Calculated properties

rhombohedral Cd$_{5}$S$_{2}$Se$_{3}$ (R3m), (0001)-plane biaxial strain: +0.5% by HSE06 → softest optical mode frequency at q = 0 (negative if unstable) 26.88 cm-1
orthorhombic Pt$_{2}$ScSi (Pnma) by PBEsol with the coupling to phonons → linear specific heat coefficient 4.30 mJ/(mol K²)
Hg3(BO3)2 (R-3c) by HSE06 → ion-clamped dielectric constant 3.73, index of refraction (n) 1.93, birefringence δ 0.287, reflectivity below the band gap 0.101, electronic contribution to the polarizability 16.6 Å³ per formula unit
rhombohedral RaB$_{2}$PbO$_{6}$ (R$\bar{3}$), point defect F$_{\mathrm{i}}^{0}$, 30-atom host supercell by PBEsol → computed largest energy gap near the Fermi level 2.623 eV, computed energy gap between occupied and unoccupied states 0.000 eV
orthorhombic Zn$_{11}$Y$_{3}$ (Immm) by r²SCAN → resistivity ρ at 300 K 31.0 μΩ·cm
trigonal Mo$_{3}$W$_{4}$Nb$_{2}$ (P$\bar{3}$m1) by r²SCAN → E$_{form}$ -0.05 eV atom⁻¹
tetragonal SnAuNb$_{2}$ (P4/mmm) by r²SCAN → real part of the relative permittivity at 633 nm -1.1, ε$_{2}$ at 633 nm 18
monoclinic In$_{2}$Cu$_{2}$Sb (C2/m), (100) slab, 4.3 Å thick by optB86b-vdW → work function Φ 4.62 eV
SrAu6Ga (R-3m) by r²SCAN → mean Bader basin volume V$_{Bader}$ of Sr 19.5 Å3, mean Bader basin volume V$_{Bader}$ of Au 23.8 Å3, mean Bader basin volume V$_{Bader}$ of Ga 13.1 Å3
monoclinic Ga$_{4}$In$_{2}$SeS$_{5}$ (Cm), +5.4% shear deformation between [010] and [100] by r2SCAN+D3(BJ) → nearest-neighbor distance averaged over all atoms 2.383 Å, shortest bond length from In to its first coordination sphere 2.487 Å, longest In bond length in the first coordination shell 2.603 Å
tetragonal Sc$_{5}$Si$_{2}$Te (I4/mcm) by r²SCAN → DOS at E$_{F}$ with SOC 0.75 per eV per atom
SrSnGeO5 (C2/c) by r²SCAN → rms displacement u$_{rms}$ of Ge along [100] at T = 298 K 0.064 Å, rms displacement of Ge along the b axis at 298 K 0.062 Å, u$_{rms}$ of Ge along c at 298 K 0.070 Å, rms displacement u$_{rms}$ of O along [100] at T = 298 K 0.091 Å, rms displacement of O along the b axis at 298 K 0.082 Å, u$_{rms}$ of O along c at 298 K 0.092 Å
Zr3SiB4 (P-6m2) by r²SCAN → density 5.77 g/cc, energy relative to competing phases 120 meV/atom, atomization energy per atom 6.74 eV atom⁻¹, density of states at the Fermi level 0.19 per eV per atom
tetragonal Rh$_{5}$MnMg$_{4}$ (P4/mmm) by r²SCAN → bulk modulus 135 GPa
B-Nb$_{2}$O$_{5}$, temperature: 300 by HSE06 → κ$_{L}$ along the highest-κ$_{L}$ direction (BTE, HSE06, 300 K) 7.95 W/mK, HSE06-BTE average κ$_{lat}$ at 300 K with no isotope scattering 6.81 W/mK, relative weight of the four-phonon channel in the scattering of phonons that carry heat, from HSE06-based Boltzmann transport at 300 K 5.0 %, cutoff MFP giving half of the total lattice thermal conductivity at 300 K by the BTE with the HSE06 hybrid functional 28.1 nm, a-axis lattice thermal conductivity at 300 K (BTE, HSE06) 6.74 W/mK, BTE-calculated LTC along the b axis at 300 K using HSE06 6.95 W/mK [experimental value: Nb2O5 (amorphous): thermal conductivity 1 W/(m K) (film, 298 K, before heating, picosecond thermoreflectance)]
ZrTiCl4Br4 (P-1), 2 + 2 superlattice by HSE06+D3 → computed E$_{g}$ 3.26 eV
Na2SeO4 (Fddd), at 300 K by r²SCAN → cubic anharmonic force as a percentage of the harmonic force at classical thermal displacements 17, percentage contribution of tunneling to thermal conductivity 22
rhombohedral AlLaO$_{3}$ (R$\bar{3}$c) by HSE06 → a-axis lattice thermal conductivity at 300 K (BTE, HSE06) 8.07 W/mK, BTE-calculated LTC along the b axis at 300 K using HSE06 8.07 W/mK, HSE06 lattice thermal conductivity κ$_{lat}$ in the c direction at 300 K from the phonon Boltzmann equation 10.72 W/mK, cutoff MFP giving half of the total lattice thermal conductivity at 300 K by the BTE with the HSE06 hybrid functional 3.8 nm, HSE06-BTE average κ$_{lat}$ at 300 K with no isotope scattering 8.96 W/mK, relative weight of the four-phonon channel in the scattering of phonons that carry heat, from HSE06-based Boltzmann transport at 300 K 9.9 % [experimental value: thermal conductivity 0.32 W/(cm K) (single crystal, substrate at superconducting YBCO bolometer operating temperature)]
tetragonal CuRh$_{2}$Nb (P4/mmm) by RPA@r2SCAN → E$_{form}$ -0.39 eV atom⁻¹
trigonal Al$_{3}$NP$_{2}$ (P3m1), (0001)-plane biaxial strain: -1% by WC → computed E$_{g}$ 0.00 eV
monoclinic Sn$_{3}$S$_{2}$I$_{2}$ (C2/m) by r2SCAN+rVV10 → energy spacing of the two uppermost valence bands 0.53 eV
tetragonal Zn$_{2}$GeO$_{4}$ (P4$_{1}$22) by r²SCAN → atomic volume 10.4 Å3/atom [experimental value: Zn2GeO4 (R-3): volume 13.41 Å³/atom (diffraction)]
monoclinic Bi$_{2}$La$_{4}$AsP (P2/m) by r2SCAN+rVV10 → V$_{zz}$ at the As nucleus -0.84 ×10²¹ V/m², As quadrupolar asymmetry parameter η$_{Q}$ 0.33, As NQCC (absolute value) 6.35 MHz, highest nuclear quadrupole resonance frequency of arsenic 3.23 MHz, V$_{zz}$ at the P nucleus -0.38 ×10²¹ V/m², P quadrupolar asymmetry parameter η$_{Q}$ 0.21
tetragonal GdRbTe$_{4}$ (P4/nbm) by r2SCAN+rVV10 → E(VB) − E(VB−1) in the spin channel of the valence-band maximum 0.63 eV
zinc blende InP (F$\bar{4}$3m), O$_{\mathrm{P}}$-Va$_{\mathrm{In}}$ by HSE06 (remark: O_P–v_In can rearrange into a lower defect; v_In can rearrange into a lower defect) → binding energy (positive = bound) for E$_{F}$ = E$_{v}$ + E$_{g}$/2 1.78 eV, binding energy (positive = bound) for n-type limit, E$_{F}$ = E$_{c}$ 1.84 eV
AgCu2SbSe4 (I-42m) by r2SCAN+SOC (remark: The undoped crystal's own electrons and holes change the coefficient by 10 μV/K or more up to 10²⁰ per cm³ at 300 K, up to 10²⁰ at 600 K and up to 10²¹ at 900 K, and the second set's often at heavier doping and lower temperature too. Those values, of which some even have their sign reversed, hang on the overlap, and on giving electrons and holes the same relaxation time. r2SCAN can close a real gap) → intrinsic S at 300 K -7 uV/K, intrinsic S at 600 K 9 uV/K, intrinsic S at 900 K 30 uV/K
Mg2CoCl6 (P-31m) by r2SCAN+U+rVV10 → computed minimum direct energy gap 3.47 eV
orthorhombic Ga$_{6}$Ru$_{5}$Ni (Immm) by r²SCAN → shortest Ru–Ga bond length 2.51 Å, shortest Ni–Ga bond length 2.60 Å
orthorhombic Nb$_{5}$Ge (Cmmm) by r²SCAN → Nb 4d electron count per atom (filled states) 4.2, occupied Nb 4d band center relative to the Fermi level -1.87 eV, Ge 4s electron count per atom (filled states) 1.3, occupied Ge 4s band center relative to the Fermi level -9.38 eV, Ge 4p electron count per atom (filled states) 3.0, occupied Ge 4p band center relative to the Fermi level -3.36 eV
rhombohedral Sn$_{2}$Ag$_{2}$Ca$_{2}$Sr (R$\bar{3}$m) by HSE06 → computed E$_{g}$ 0.00 eV
monoclinic C$_{4}$H$_{7}$BrINS$_{2}$ (Cc) by LDA (remark: doubtful: it includes the strain energy of another functional's geometry) → E$_{form}$ -0.23 eV atom⁻¹
La2Mg16Zn (R3m) by r²SCAN → bulk modulus 41 GPa